First-principles data

At the r2SCAN level, MgAu5Te (P4/mmm) shows a formation energy of -0.2 eV per atom.

At the r2SCAN level, Ti6NbZn (#123) shows an electrons per atom (filled shells, Ti 3d) of 3.0, a band centre from the Fermi level (filled shells, Ti 3d) of -1.29 eV, an electrons per atom (filled shells, Nb 4d) of 4.5, a band centre from the Fermi level (filled shells, Nb 4d) of -1.78 eV, an electrons per atom (filled shells, Zn 3d) of 9.9 and a band centre from the Fermi level (filled shells, Zn 3d) of -7.02 eV.

According to r2SCAN, CoIr (#51) has a calculated band gap of 0.0 eV.

At the r2SCAN level, Sr7Au5 (#12) shows an elastic constant (C11) of 44.9 GPa, an elastic constant (C12) of 25.1 GPa, an elastic constant (C13) of 21.5 GPa, an elastic constant (C22) of 44.2 GPa, an elastic constant (C23) of 19.4 GPa and an elastic constant (C33) of 49.5 GPa.

At the r2SCAN level, hydroxylborite (Mg3(BO3)(OH)3) shows a rms displacement at 298 K (O, c) of 0.085 Å and a rms displacement at 298 K (O, perpendicular to c) of 0.076 Å.

According to r2SCAN, V8Ru16ZnGe7 (#225) has a largest atomic moment of 0.83 μB, a magnetisation of 0.17 T, a size of the spin polarisation at Fermi level of 96 % and a lead of parallel spins over the best other order of 12 meV per magnetic atom.

According to r2SCAN, ZnPtSbO6 (P-31c) has a calculated whole band gap of the insulating spin of 2.77 eV.

At the r2SCAN+U shifted to the HSE06 gap level, Ca2FeTaO6 (P21/m) shows a refractive index at 589 nm (at 21° from a) of 2.17, a refractive index at 589 nm (at 21° from c) of 2.18 and a refractive index at 589 nm (along b) of 2.19.

According to EAM (force field), Cu5Al4 (#139) (uniaxially strained by -3% along [100]) has a volume of 13 Å³ per atom.

According to LDA, V3CrN4 (#166) (remark: doubtful) has a density of states within about 0.2 eV of the Fermi level of 0.814 states/eV per atom and a largest spin moment on one atom of 1.571 μB.

At the PBEsol level, a neutral As interstitial in In4GaAs3Sb2 (Cm) (30-atom cell, from the pure elements) shows a formation energy of 2.1 eV.

At the SevenNet-0 (machine-learned potential) level, Ag2GaBSe4 (#39) shows a shear modulus (Hill average) of 12.26 GPa, a Young's modulus (Hill average) of 34.18 GPa, a highest zone-centre vibration of the computed cell of 558.6 cm⁻¹, an energy relative to the I-4 order of 18.41 meV/atom, a Poisson's ratio (Hill average) of 0.394 and a longitudinal speed of sound in a polycrystal of 3.544 km/s.

At the r2SCAN level, CuCoTe4 (#12) shows a resistivity times mean free path along worst axis of 38.4 ×10⁻¹⁶ Ω m².

According to r2SCAN, Ba2Pt4ZnAs3 (#115) has a plasma frequency of 3.96 eV, a rms Fermi velocity of 5.16 ×10⁵ m/s, a resistivity times mean free path of 17.3 ×10⁻¹⁶ Ω m², a lowest plasma frequency of 3.14 eV, a highest plasma frequency of 4.31 eV and a resistivity times mean free path along best axis of 14.2 ×10⁻¹⁶ Ω m².

As measured, TaB2 (P6/mmm) has a shear modulus of 228 GPa (powder), a Young's modulus of 478 GPa (ceramic, 298 K, extrapolated to zero porosity), a density of 12620 kg/m³, or 12.62 g/cm³ (hexagonal) and a bulk modulus of 336.3 GPa (AlB2-type hexagonal, powder, equation of state from high-pressure X-ray diffraction). At the r2SCAN level, AlB2-type TaB2 (#191) shows a shear modulus of 206 GPa, a Young's modulus of 507 GPa, a Poisson ratio of 0.23, a density of 12.3 g/cm³, a hydrostatic bulk modulus of 316 GPa and a universal anisotropy index of 0.26.

According to r2SCAN, CaRh2GaSi (#107) has a field gradient Vzz (Ga) of 0.35 ×10²¹ V/m², a field gradient's asymmetry (Ga) of 0.00, a quadrupole coupling size (Ga) of 1.45 MHz, a highest NQR line (Ga) of 0.724 MHz, a field gradient Vzz (Si) of 2.01 ×10²¹ V/m² and a field gradient's asymmetry (Si) of 0.00.